DFT results

We ran DFT (r2SCAN) on rhombohedral V3Mn (R-3m, no. 166) and found that its D_calc is 6.66 g/cm³, its energy relative to competing phases is 38 meV atom⁻¹, its cohesive energy is 4.38 eV atom⁻¹ and its D(E_F) is 0.77 per eV per atom. We ran hybrid DFT (HSE06) on Fe_{Ni} in monoclinic Ni2Mn3O8 (C2/m, no. 12) (substitution level 1/8) and found that its computed largest energy gap near the Fermi level is 1.539 eV, its computed energy of the lowest unoccupied state relative to the highest occupied state is 1.266 eV, its total spin magnetic moment of the cell is 18 Bohr magnetons and its highest spin moment of any atom is 3.564 Bohr magnetons. We ran hybrid DFT (HSE06) on Vac_{O} in rhombohedral NaHf2(AsO4)3 (R-3c, no. 167) (Wyckoff site 36f, x = 0.01, y = 0.19, z = 0.19) (remark: further charges may be stable) and found that its (2+/0) charge transition level above the VBM is 1.99 eV and its (2+/0) charge transition level below the CBM is 4.20 eV. When the (100) surface of Ni4TiGeO8 (F-43m) (ending in half a plane of Ni2O4 over Ti, from the bulk band edges) is calculated with hybrid DFT (HSE06), the surface ionisation energy is 8.13 eV. We ran DFT (r2SCAN) on monoclinic LaCuTeS (P2_1/c, no. 14) and found that its shear modulus μ is 34.4 GPa, its Young's modulus is 87.8 GPa, its transverse contraction ratio is 0.27, its D_calc is 6.33 g/cm³, its inverse volume compressibility is 64.1 GPa and its universal elastic anisotropy index is 0.26. We ran DFT (r2SCAN) on monoclinic Sr2Ca3Ga2 (C2/m, no. 12) and found that its Ga magnetic moment is 0.07 Bohr magnetons. When FeTaTe2 (P21/c) is calculated with r2SCAN+rVV10, the elastic modulus c46 is -18.3 GPa. When Ti4C5 (I4/m) (on the lattice of Ti4N5) is calculated with DFT (LDA), the density of electronic states g(E) within roughly 0.2 eV on either side of the Fermi level is 0.351 states/eV per atom. We ran r2SCAN0 on orthorhombic Tl2Cu2SnS4 (Ibam, no. 72) and found that its computed band gap is 2.14 eV. In experiments on it, the band gap is 1.4 eV (powder). We ran hybrid DFT (HSE06) on Rh2Ga2Ge (P-3m1) and found that its computed band gap is 0.00 eV. When orthorhombic NbRhIrPt (Pmmm, no. 47) is calculated with DFT (r2SCAN), the real part of the dielectric function at 633 nm is 13 and the optical dielectric constant (imaginary part, 633 nm) is 46. When monoclinic Ga2AlVO6 (C2/c, no. 15) is calculated with r2SCAN + SOC, the μ_orb of V (spins ∥ b) is -0.036 Bohr magnetons. We ran DFT (r2SCAN) on the (100) surface plane of cubic Zr6In2N (Fm-3m, no. 225) (Zr4N-terminated, with Zr2In2 beneath) and found that its work function φ is 3.96 eV. When trigonal LiInMo3O8 (P3m1, no. 156) is calculated with r2SCAN+U, the Li phonon band center is 474 cm⁻¹, the In phonon band center is 170 cm⁻¹, the Mo phonon band center is 283 cm⁻¹ and the O phonon band center is 483 cm⁻¹. When Ag2CO3 (C2/c) is calculated with DFT (r2SCAN) (remark: has imaginary modes; without LO-TO splitting), the highest optical phonon frequency at Γ is 1399 cm⁻¹. When holes in orthorhombic CuInHfS4 (Imma, no. 74) is calculated with r2SCAN + SOC (remark: The undoped crystal's own electrons and holes change the coefficient by 10 μV/K or more up to 10¹⁸ per cm³ at 600 K and up to 10¹⁹ at 900 K, and the second set's often at heavier doping and lower temperature too. Those values, of which some even have their sign reversed, hang on the gap, and on giving electrons and holes the same relaxation time. r2SCAN usually makes a gap too narrow. HSE06 gives these bands a gap of 1.29 eV), the peak τ-scaled power factor σS²/τ at room temperature is 20 ×10¹⁰ W/(m K² s), the peak τ-scaled power factor σS²/τ at 600 K is 40 ×10¹⁰ W/(m K² s) and the peak τ-scaled power factor σS²/τ at 900 K is 49 ×10¹⁰ W/(m K² s).